Formula  Symmetry  Case  Theory  Remark  Volume [Å³/atom]  experiment
NaMnSb$_2$  P4/nmm, #129  -  PET-OMat-S (machine-learned potential)  -  26  -
Hf2NbCN2  I4mm  -  DFT (r2SCAN)  -  12  -
GaSnGe$_2$  I$\bar{4}$2d, #122  -  DFT (r2SCAN)  -  26  -
Ag$_3$PTe$_4$  Pmn2$_1$, #31  -  hybrid DFT (HSE06)  -  31  -
HgGaTeI  P3m1, #156  -  PBEsol+D4  -  31  -
LaSc$_2$In$_2$  P4/mbm, #127  -  DFT (r2SCAN)  -  25  -
WTiRh$_6$  P$\bar{6}$m2, #187  -  r²SCAN+SOC  -  14  -
HgZn$_4$STe$_4$  R3m, #160  -0.5% [1$\bar{1}$00] uniaxial strain  Stillinger-Weber (force field)  -  27  -
V2Fe3Al  P4/mmm  -  PET-OMat-S (machine-learned potential)  -  12  -
Hf4Fe4Cu2Rh2AlIn3  Fmm2  -1% biaxial strain in the (001) plane  DFT (r2SCAN)  doubtful  16  -
UCu$_2$Si$_2$  I4/mmm, #139  -  DFT (r2SCAN)  -  16  volume = 15.75 Å³/atom (diffraction)
Ba2O  P4/nmm  -  DFT (r2SCAN)  -  42  -